We ran GGA-PBEsol on CuGaS2 (Cc) (remark: doubtful: it relaxed to a cell whose proportions differ from the given one's by over 8%) and found that its lowest Γ-point phonon frequency excluding acoustic modes (imaginary reported as negative) is 83.70 cm⁻¹, its α<sub>V</sub>/3 (300 K) is 7.839 10⁻⁶/K, its Grüneisen parameter at 300 K is 1.010, its C<sub>p</sub> at 300 K is 90.16 J/(mol K) and its S_298.15 is 117.00 J/(mol K). As measured, CuGaS2 (I-42d) has a heat capacity of 89.2 J/(mol K) (single crystal). As measured, CuGaS2 (I-42d) has a linear thermal expansion coefficient of 8.83 10⁻⁶/K (295 K, quoted from Yamamoto et al. 1979).